vuorelainenite (MnV2O4) was studied in PBEsol (remark: not the ground state), where its volume equals 11 Å³ per atom. Measurements on it find a volume of 11.04 Å³/atom (diffraction). the Sr-Ag-Al compound SrAg10Al2 (Fmmm) was studied in r2SCAN, where its volume equals 19 Å³ per atom.